Task: estimate the r²SCAN result for cubic Rb2KScF6.
Answer: calculated E_gap 7.43 eV

Task: estimate the LDA result for Ti2Nb3Ge3 (titanium niobium germanide) (P3).
Answer: calculated E_gap 0.00 eV

Q: What does PBE0 give for wurtzite GaP (P63mc) (+5.4% shear strain between [0001] and [11-20])?
A: The calculated E_gap is 2.67 eV.
Experimentally, GaP (P63mc) has a band gap of 2.19 eV (nanostructure, film, 10 K, photoluminescence excitation).

Q: What does HSE06 give for Ruddlesden-Popper Ba2SnO4?
A: The calculated E_gap is 4.37 eV.

Task: estimate the r²SCAN result for MgZr intermetallic (Pm-3m).
Answer: calculated E_gap 0.00 eV

Task: estimate the r²SCAN result for Pd3AuSn2Sb6 (R-3).
Answer: calculated E_gap 0.00 eV

Q: What does r2SCAN+rVV10 give for InCrSe3 (indium chromium selenide) (P-3m1)?
A: The calculated E_gap is 0.05 eV.

Q: What does r2SCAN+rVV10 give for Ir2AlSi2 (iridium aluminum silicide) (P-3m1)?
A: The calculated E_gap is 0.00 eV.

Task: estimate the PBEsol result for NbTiN2 (niobium titanium nitride) (P4/nmm).
Answer: calculated E_gap 0.00 eV

Q: What does PBEsol give for Ta2AsP (Pc)?
A: The calculated E_gap is 0.00 eV.

Task: estimate the HSE06 result for HgTaF6 (mercury tantalum fluoride) (C2/m).
Answer: calculated E_gap 5.00 eV

Task: estimate the HSE06 result for CdZnSSe (R3m).
Answer: calculated E_gap 1.69 eV
In the lab, Cd0.5Zn0.5S0.5Se0.5 (wurtzite, P63mc) shows a band gap of 2.45 eV (film, 300 K, optical transmission).

Q: What does GW (G0W0@HSE06) give for K2PdClF3 (Amm2)?
A: The calculated E_gap is 5.43 eV.

Q: What does DD-RSH-CAM with spin-orbit coupling give for KBrCl2 (Pbca)?
A: The calculated E_gap is 5.58 eV.

Task: estimate the PBEsol0 result for zinc-blende CdTe (F-43m) (at 1 gigapascals).
Answer: calculated E_gap 2.09 eV
Experimentally, CdTe (zincblende, F-43m) at ambient pressure has a band gap of 1.49 eV (298 K, direct).

Q: What does HSE06 give for K2NaIrF6 (potassium sodium iridium fluoride) (Fm-3m)?
A: The calculated E_gap is 4.64 eV.

Q: What does PBE give for TiCoO3 (R-3)?
A: The calculated E_gap is 0.00 eV.
When TiCoO3 (R-3) is measured, the band gap is 2.28 eV.

Q: What does DD-r2SCANH with spin-orbit coupling give for Na2AgSbS3 (Cm)?
A: The calculated E_gap is 3.34 eV.

Task: estimate the r2SCAN0 result for CaZrF6 (Ia-3).
Answer: calculated E_gap 10.51 eV

Task: estimate the r²SCAN result for ZrVGe (zirconium vanadium germanide) (P4/nmm).
Answer: calculated E_gap 0.00 eV

Q: What does HSE06 give for NaBiS2 (sodium bismuth sulfide) (P4/nmm)?
A: The calculated E_gap is 1.20 eV.
Experiment gives NaBiS2 (alloy, Fm-3m) a band gap of 1.4 eV (nanostructure, optical absorption).

Task: estimate the r²SCAN result for Cu2MgAl2Te5 (copper magnesium aluminum telluride) (Cm).
Answer: calculated E_gap 1.07 eV

Q: What does HSE06@PBE give for Al2PSb (P3m1) (at 1 gigapascals)?
A: The calculated E_gap is 0.93 eV.

Q: What does HSE06@PBE give for a (110) slab of NbNO (I41md) (7.0 Å slab)?
A: The calculated E_gap is 3.33 eV.
When NbNO (P21/c) is measured, the band gap is 2.1 eV (film).